Hf₂ZrCo₃ intermetallic (space group P4/mmm) by PBEsol → a-axis lattice constant 3.111 Å, lattice parameter c 9.393 Å, ρ 11.42 g/cm3, nearest-neighbor distance averaged over all atoms 2.681 Å
InAlCrF₆ (indium aluminum chromium fluoride) (space group C2) by r2SCAN+U and HSE06 → largest thin-film piezoelectric coefficient e_31,f 0.31 C m⁻², maximum energy harvesting figure of merit 1.4 GPa
Zn₂MoO₄(TeO₃) (space group P2₁) by SCAN → volume per atom 14.0 A^3/atom [experiment: volume = 14.14 Å³/atom (293 K, diffraction)]
Sr₂SnBiN (strontium tin bismuth nitride) (space group P4/mmm) by r2SCAN+rVV10 → ⟨q_Bader⟩(Sr) 1.40 e, ⟨q_Bader⟩(Sn) 0.24 e, ⟨q_Bader⟩(Bi) -1.38 e, ⟨q_Bader⟩(N) -1.65 e
Ga2AlSb3 (space group Cmc21) by r2SCAN → min. optical phonon freq. at Γ (imag. as negative) 45.27 cm⁻¹, mean phonon thermal conductivity κ_ph at a temperature of 300 K 36.63 W/mK, lattice thermal conductivity (κ_xx + κ_yy + κ_zz)/3 at room temperature with one isotope per element 37.33 W/mK
MgZnSeS (space group R3m), Al incorporated on the Mg sublattice by DD-RSH-CAM → (0/+) thermodynamic transition level above the valence band edge 3.82 eV, (0/+) thermodynamic transition level below the conduction band edge 0.04 eV
Mo₂Ni₂₁B₆ (molybdenum nickel boride) (space group Fm3̄m) by r2SCAN → compression modulus 262 GPa
TiO2, Cl migration by the interstitial mechanism, rutile, charge +1 by RPA+ on HSE06's orbitals (remark: r2SCAN's value in the smaller cell, where this and the later corrections are taken, differs from the larger cell's by 0.20 eV; this method missed its lab check) → migration energy barrier in the [0 0 1] direction 1.05 eV
SmBi2O4Cl (space group P4/mmm) by r2SCAN → volume per atom 17.2 A^3/atom [experiment: volume = 16.90 Å³/atom (diffraction)]
Na₂Nb₃Cl₉ (sodium niobium chloride) (space group C2/m) by r2SCAN → per-atom electron population of the occupied Nb(4d) states 3.8, DOS-weighted average of E − E_VBM over occupied Nb 4d states -3.14 eV, per-atom electron population of the occupied Cl(3p) states 5.4, DOS-weighted average of E − E_VBM over occupied Cl 3p states -4.34 eV
CsGa3Th3Te3 (space group P-31m), (0001) surface by r2SCAN+rVV10 → work function 0.99 eV
CrMn2B4 (space group Immm) by r2SCAN → d ln M/d ln V 2.72, bulk modulus (K) 209 GPa
rock-salt AgCl (space group Fm-3m) by r2SCAN+rVV10 → modulus of elasticity in shear (isotropic) 8.50 GPa, aggregate Young's modulus 24.3 GPa, polycrystalline Poisson's ratio ν 0.427, C11 81.2 GPa, C12 42.8 GPa, C13 42.8 GPa [experiment: shear modulus = 7.1 GPa, Young's modulus = 20 GPa, Poisson's ratio = 0.41 (cerargyrite), C11 = 58.6 GPa (295 K), C12 = 39.1 GPa (at a low temperature, from ultrasonic speeds of sound, on a single crystal)]
ScNbMn₄ intermetallic (space group R3m) by r2SCAN → free-carrier plasma energy without interband screening 3.02 eV, lowest bulk plasmon energy 16.28 eV, total solar absorptance of an opaque surface 44 %, VLT (10 nm film) 20 %, width of the energy range where the principal components of Re ε differ in sign 0.00 eV, average interband ε₂ between 800 and 2500 nm 33
BaTa₂O₆ (barium tantalum oxide) (space group Fm3̄m), (100) surface by HSE06, as a correction to r2SCAN → depth of the HSE06 conduction band minimum below the vacuum level 2.82 eV, surface HSE06 ionisation potential (IP) for the lowest-energy facet 6.26 eV
Ba₄CeMn₃O₁₂ (barium cerium manganese oxide) (space group R3̄m) by r2SCAN → compression modulus 125 GPa
Na₃PuCl₈ (sodium plutonium chloride) (space group P2) by r2SCAN+rVV10 → spacing between the uppermost valence band and the next one of like spin 0.06 eV
NiAs-type MgTe (space group P6₃/mmc), electrons by r2SCAN+SOC → maximum power factor per unit relaxation time (PF/τ) at room temperature 4.6 ×10¹⁰ W/(m K² s), maximum power factor per unit relaxation time (PF/τ) at 600 K 13 ×10¹⁰ W/(m K² s), maximum power factor per unit relaxation time (PF/τ) at 900 K 23 ×10¹⁰ W/(m K² s)
ZnCoFe4O8 (space group F-43m) by GW (G0W0@HSE06) → computed direct band gap 3.61 eV, computed E_g (with SOC) 2.58 eV, VBM splitting between the two spin channels 1.03 eV, abs(E_CBM↑ − E_CBM↓) 1.81 eV, Z(VBM) 0.75, quasiparticle residue at the bottom of the conduction band 0.74 [experiment: ZnCoFe4O8 (alloy, Fd-3m): band gap = 1.31 eV (diffuse reflectance)]
Zr₄Mn₇Be intermetallic (space group P3̄m1) by r2SCAN → computed bandgap 0.00 eV
PdV₂O₆ (palladium vanadium oxide) (space group C2/c) by HSE06 → computed direct band gap 2.01 eV, computed E_g (with SOC) 1.99 eV
Na₂Cd₂SSe₂ (space group C2/m) by PBEsol → min. optical phonon freq. at Γ (imag. as negative) 52.27 cm⁻¹
TiW2C (space group P4/nmm) by PBEsol → volume per atom 13.2 A^3/atom
Sr₄RhCuZn₂ intermetallic (space group P6̄m2) by r2SCAN+rVV10 → ⟨q_Bader⟩(Sr) 0.96 e, ⟨q_Bader⟩(Rh) -1.55 e, ⟨q_Bader⟩(Cu) -1.01 e, ⟨q_Bader⟩(Zn) -0.65 e